Calculations on Bi2IBr in C2/m with r2SCAN+D4 yield a cell volume per atom of 38 Å³ per atom.
With r2SCAN with independent particles and HSE06's gap, at long wavelengths, we obtain for the mercury molybdenum oxide Hg<sub>2</sub>Mo<sub>2</sub>O<sub>7</sub> in P-1 an independent-particle birefringence Δn in the long-wavelength limit of 0.421 and an index of refraction n(λ → ∞) at the independent-particle level of 2.39.
With MACE-MPA-0 (machine-learned potential), we obtain for indium(I) iodide in P6<sub>3</sub>/mmc (at the lattice parameters of LaI) a G<sub>VRH</sub> of 10.71 GPa, an E<sub>Hill</sub> of 28.24 GPa, a C<sub>11</sub> of 28.16 GPa, a C<sub>12</sub> of 17.55 GPa, a C<sub>13</sub> of 24.56 GPa and a C<sub>33</sub> of 70.50 GPa.
With GGA-PBEsol, we obtain for InGaAl2O6 in Cm (+0.75% shear strain between [001] and [010]) a nearest-neighbor distance averaged over all atoms of 1.861 Å, a distance from aluminum to the closest atom in its first coordination shell of 1.783 Å and a largest Al–ligand distance in the first coordination shell of 2.098 Å.
Calculations on the scandium indium nitride ScInN<sub>2</sub> in P4/mmm (+3.6% shear deformation between [001] and [110]) with GGA-PBE yield a strain energy E<sub>s</sub> of 6.356 meV per atom and a σ<sub>shear</sub> of 4.589 GPa.
With r²SCAN, we obtain for the rubidium barium tungsten oxide Rb<sub>4</sub>Ba<sub>5</sub>W<sub>7</sub>O<sub>28</sub> in P-4 a cell volume per atom of 18 Å³ per atom.
When unstrained TaCo3 (Pm-3m) is measured, the volume is 12.36 Å³/atom (diffraction). Calculations on L12 TaCo<sub>3</sub> ([001] axis strained uniaxially by -1%) with r²SCAN yield a cell volume per atom of 12 Å³ per atom.
Calculations on the lithium iron oxide Li<sub>5</sub>Fe<sub>3</sub>O<sub>8</sub> in R-3m with r2SCAN+U yield a density ρ of 3.95 g/cm3, a ΔE vs. competing phases of 27 meV per atom and a D(E<sub>F</sub>) of 0.02 per eV per atom.
Calculations on a neutral vacancy on the Ru sublattice (VRu) (site 2 of 2) in MgZn2-type ZrRu<sub>2</sub> (36-atom cell, Ru-rich growth conditions) with revPBE (remark: doubtful: it includes the strain energy of another functional's geometry) yield an energy of formation of 2.3 eV.
Calculations on the yttrium rhodium boride YRhB in C2/c with r²SCAN yield an occupied Rh d-state mismatch relative to copper of 0.32 eV.
Calculations on the Nb-Co-Cu compound Nb<sub>4</sub>CoCu in P4/mcc with r²SCAN yield a magnetization M of 0.0 μ_B/atom.
In the lab, GaN (P63mc) shows a volume of 11.52 Å³/atom (diffraction). Calculations on cubic gallium(III) nitride with GGA-PBE yield a cell volume per atom of 12 Å³ per atom.
Experimentally, Ga2S (hexagonal) has a density of 4.2 g/cm³. Calculations on Ga2S in P-3m1 with r2SCAN+rVV10 yield a density ρ of 5.17 g/cm3, a ΔE vs. competing phases of 245 meV per atom, an atomization energy per atom of 3.32 eV atom⁻¹ and a D(E<sub>F</sub>) of 0.28 per eV per atom.
With SevenNet-0+D3(BJ) (machine-learned potential), we obtain for a nanosheet of CuTeBr in Fddd (1L) a cleavage energy of 0.4 J/m^2.
Calculations on the yttrium tungsten nitride YWN<sub>3</sub> in P2<sub>1</sub>2<sub>1</sub>2<sub>1</sub> with r²SCAN yield a density ρ of 8.66 g/cm3, a ΔE vs. competing phases of 21 meV per atom and an atomization energy per atom of 6.48 eV atom⁻¹.
Calculations on B1 scandium antimonide (ε<sub>biax</sub> = +1% in the (110) plane, all other strains zero) with GGA-PBE yield an electronic DOS in a window of about ±0.2 eV centered on the Fermi energy of 0.181 states/eV per atom, an average electron speed at the Fermi level of 6.438 10⁵ m/s, a strain energy E<sub>s</sub> of 2.079 meV per atom and a ⟨σ<sub>∥</sub>⟩ (tension positive) of 1.491 GPa.
Measurements on H2CdO2 (P-3m1) find a band gap of 4.45 eV (nanostructure, 40 nm, optical absorption). Calculations on beta-H<sub>2</sub>CdO<sub>2</sub> ((0001)-plane biaxial strain: -1.6%) with r2SCAN0 yield a calculated E<sub>gap</sub> of 4.4 eV.
With r²SCAN, we obtain for the Tc-Ru-Rh compound Tc<sub>6</sub>RuRh in Amm2 a calculated E<sub>gap</sub> of 0.0 eV.
When ZnSiN2 (Pna21) is measured, the refractive index is 2.18 (film, at 676.4 nm, in the basal plane, TM guided mode, assumed to be n_y). With GGA-PBEsol, we obtain for zinc silicon nitride in R-3m a lowest zone-centre optic mode frequency (negative when imaginary) of 96.42 cm⁻¹, a mean clamped-ion dielectric constant of 6.742, an orientationally averaged refractive index in the long-wavelength limit of 2.597 and a birefringence (n<sub>e</sub> − n<sub>o</sub>) of 0.157.
With r²SCAN, we obtain for NbP<sub>5</sub>O<sub>15</sub> in P1 a density ρ of 2.81 g/cm3 and an atomization energy per atom of 5.42 eV atom⁻¹.
With GGA-PBE, we obtain for a neutral vacancy on the Ga sublattice (VGa) in gallium aluminum phosphide GaAlP<sub>2</sub> in R3m (supercell size: 28 atoms) (remark: doubtful: the moment doesn't fit the electron count, so bands are partly filled on this k-mesh) a net magnetic moment of the simulation cell (spin only) of 1.222 μ_B and a maximum local spin moment of 0.167 μ_B.
With PET-OMAD-S (machine-learned potential), we obtain for the potassium lithium sulfide K<sub>7</sub>LiS<sub>4</sub> in P-43m a cell volume per atom of 31 Å³ per atom.
Calculations on the lutetium palladium phosphide Lu<sub>2</sub>PdP<sub>2</sub> in P6<sub>3</sub>/mmc with r²SCAN yield a density ρ of 8.90 g/cm3, a ΔE vs. competing phases of 64 meV per atom, an atomization energy per atom of 5.37 eV atom⁻¹ and a D(E<sub>F</sub>) of 0.30 per eV per atom.
Calculations on the cesium indium gallium hydride Cs<sub>2</sub>InGaH<sub>4</sub> in P2<sub>1</sub>/m with r²SCAN yield a ΔE vs. competing phases of 18 meV per atom.